Calculated properties

r2SCAN run on gallium antimonate (GaSbO4) (space group P-42_1m) finished: ρ_calc = 6.57 g/cm^3, crystal binding energy relative to isolated atoms = 4.59 eV/atom; vs lab value: GaSbO4 (rutile, P42/mnm): density 6.54 g/cm³
r2SCAN run on Hg3ZnS2Cl4 (space group P6_3mc) finished: ρ_calc = 5.64 g/cm^3, decomposition energy (negative if stable) = 4 meV per atom, crystal binding energy relative to isolated atoms = 2.19 eV/atom; vs lab value: Hg3ZnS2Cl4 (phase not stated): density 5.861 g/cm³ (calculated from X-ray cell)
PBEsol, quasi-harmonic to first order run on BeCN2 (space group I-4m2) finished: direction-averaged linear CTE at 300 K from PBEsol = 4.0 ×10⁻⁶ K⁻¹, average linear thermal expansion coefficient from 300 to 1000 K calculated with PBEsol = 6.4 ×10⁻⁶ K⁻¹, average Grüneisen parameter at 300 K (PBEsol) = 0.52, axial thermal expansivity αa at T = 300 K using the PBEsol functional = 6.2 ×10⁻⁶ K⁻¹, PBEsol linear thermal expansion coefficient along the b axis at 300 K = 6.2 ×10⁻⁶ K⁻¹, c-axis coefficient of thermal expansion αc at 300 K calculated with PBEsol = -0.3 ×10⁻⁶ K⁻¹
r2SCAN run on silver aluminum sulfide (AgAlS2) (space group P3m1), +1.5% [0001] uniaxial strain, lateral dimensions fixed finished: energy difference ΔE with respect to the unstrained lattice = 2.329 meV per atom, uniaxial stress σ (positive in tension) = 2.758 GPa
r2SCAN run on EuTiN2 (space group R-3m) finished: ρ_calc = 7.73 g/cm^3, decomposition energy (negative if stable) = 113 meV per atom, crystal binding energy relative to isolated atoms = 5.65 eV/atom, DOS at the Fermi level = 0.53 per eV per atom
PBE run on CsCl-type IrAl (remark: doubtful) finished: average DOS within approximately ±0.2 eV of the Fermi level = 0.263 states/eV per atom
r2SCAN run on Cs5MnO4 (space group P-1) finished: largest local moment = 2.99 μ_B, magnetisation μ0M = 0.00 T, energy by which FM order is favored over the best competing order = -31.5 meV per magnetic atom
r²SCAN+rVV10 run on CsZrF5 (space group P4/m) finished: E_form = -3.80 eV/atom
r²SCAN+rVV10 run on CsMn2SnAs3 (space group Pmm2) finished: largest local moment = 3.90 μ_B, magnetisation μ0M = 0.01 T, magnitude of the spin polarization at the Fermi level = 44 %, energy by which FM order is favored over the best competing order = -304 meV per magnetic atom
PBE+U run on RbNa2FeO3 (space group Pnma) finished: net magnetization = 0.00 μB/atom
r²SCAN+rVV10 run on Ba2Ag5BiTe6 (space group C2/m) finished: ρ_calc = 7.02 g/cm^3, decomposition energy (negative if stable) = 26 meV per atom, crystal binding energy relative to isolated atoms = 3.39 eV/atom
r2SCAN run on Ra2BaI3F3 (space group Cmme) finished: net magnetization = 0.00 μB/atom
PET-OMat-S+D3(BJ) (machine-learned potential) run on antifluorite lithium selenide, 8 GPa finished: cell volume per atom = 14.3 Å³/atom; vs lab value: Li2Se (Fm-3m) at ambient pressure: volume 18.05 Å³/atom (diffraction)
HSE06 with spin-orbit coupling run on LuHfNbO6 (space group P-1) finished: calculated Eg = 4.93 eV
r²SCAN+U run on NaV2F6 (space group P312) finished: net magnetization = 0.56 μB/atom
r2SCAN run on Mg3V2B2O4 (space group R-3m) finished: net magnetization = 0.00 μB/atom